Laboratory data

Ba2FeMoO6 (Fm-3m, 40 atoms per cell, synchrotron diffraction) | experimental | unit cell volume 525.4 Å³, or 13.13 Å³ per atom
CuCl (ZnS type, F-43m, 8 atoms per cell) | experimental | unit cell volume 159.2 Å³, or 19.90 Å³ per atom
ThGe (NaCl type, Fm-3m, Z = 4, x-ray diffraction) | experimental | unit cell volume 219.6 Å³, or 27.45 Å³ per atom
BiCuSeO (tetragonal ZrCuSiAs type, P4/nmm, Z = 2, ceramic, 300 K, powder XRD) | experimental | unit cell volume 137.7 Å³, or 17.21 Å³ per atom
BiPO4 (P21/m, Z = 2, diffraction) | experimental | unit cell volume 161.3 Å³, or 13.44 Å³ per atom
K (bcc, Im-3m, 2 atoms per cell) | experimental | unit cell volume 151.4 Å³, or 75.71 Å³ per atom
Fe2As (Cu2Sb type, P4/nmm, 6 atoms per cell) | experimental | unit cell volume 78.58 Å³, or 13.10 Å³ per atom
HfTe2 (octahedral, P-3m1, 3 atoms per cell, metal-rich sample) | experimental | unit cell volume 89.82 Å³, or 29.94 Å³ per atom